Simulation summary

According to r2SCAN+rVV10, DyBiTe in No. 129 has a shear modulus G of 36 GPa and an E-modulus of 91 GPa. At the r2SCAN+rVV10 with HSE06 band edges level, Fm-3m GeTe(110) on R-3m NaYS2(10-14) shows a barrier height for holes going from GeTe to NaYS2 of 1.82 eV and a barrier height for electrons going from NaYS2 to GeTe of -1.08 eV. According to r²SCAN, Co4Al3Ge in No. 47 has a main component V_zz of the EFG tensor at Ge of -2.76 ×10²¹ V/m², a (V_xx − V_yy)/V_zz at the Ge site of 0.85, an absolute value of the nuclear quadrupole coupling constant of germanium of 13.1 MHz and a highest-frequency Ge NQR line of 2.05 MHz. According to r2SCAN+rVV10 with HSE06 band edges, cubic Ir(110) deposited on cubic GaP(110) (remark: this method failed a lab check: a barrier's change between two metals on one substrate) has a φ_Bn of 1.11 eV and a φ_Bp of 1.11 eV. At the GGA-PBEsol level, MgZn2O3 in No. 156 shows a calculated minimum direct band gap of 1.184 eV. In the lab, MgZn2O3 (alloy, P63mc) shows a band gap of 3.99 eV (film, optical transmission). According to r²SCAN, Zr2GaSi in No. 11 has a main component V_zz of the EFG tensor at Ga of -3.22 ×10²¹ V/m², a (V_xx − V_yy)/V_zz at the Ga site of 0.89, an absolute value of the nuclear quadrupole coupling constant of gallium of 13.3 MHz, a highest-frequency Ga NQR line of 7.47 MHz, a main component V_zz of the EFG tensor at Si of -1.49 ×10²¹ V/m² and a (V_xx − V_yy)/V_zz at the Si site of 0.15. At the r²SCAN level, Sc2PdAuGa4 in No. 38 (remark: metallic, and in good metals electrons carry most of the heat) shows a bulk/shear modulus ratio of 1.95, a longitudinal speed of sound of 4.90 km s⁻¹, a transverse acoustic velocity of 2.70 km s⁻¹, a Debye velocity of 3.01 km s⁻¹, a Debye temperature (Θ_D) of 348 K and a lower limit of lattice thermal conductivity of 0.86 W m-1 K-1. According to r2SCAN+U, YCu3(OH)6Cl3 in No. 164 has a mean Bader charge on yttrium atoms of 2.33 e, a mean Bader charge on copper atoms of 1.24 e, a mean Bader charge on oxygen atoms of -1.24 e, a mean Bader charge on hydrogen atoms of 0.61 e and a mean Bader charge on chlorine atoms of -0.76 e. At the r2SCAN+U+rVV10 level, Ni2CoCl6 in No. 12 shows a main component V_zz of the EFG tensor at Ni of 0.21 ×10²¹ V/m², a (V_xx − V_yy)/V_zz at the Ni site of 0.81, an absolute value of the nuclear quadrupole coupling constant of nickel of 0.813 MHz, a highest-frequency Ni NQR line of 0.449 MHz, a main component V_zz of the EFG tensor at Co of 9.34 ×10²¹ V/m² and a (V_xx − V_yy)/V_zz at the Co site of 0.22. At the r2SCAN+U+rVV10 level, C3H9F6N3O2V2 in P2221 shows a convex hull distance ΔE_hull of 105 meV/atom and a theoretical density of 2.26 g/cc. According to r2SCAN with HSE06 band edges, the ScZn/4H-SiC(0001) interface (remark: this method failed its lab check) has a φ_Bn of 1.30 eV and a φ_Bp of 1.84 eV. According to r2SCAN with HSE06 band edges, Zn vacancy in Cu2ZnSiTe3S in Cm (remark: further charges may be stable) has a (-/2-) CTL above the VBM of 0.15 eV and a (-/2-) CTL below the CBM of 0.95 eV.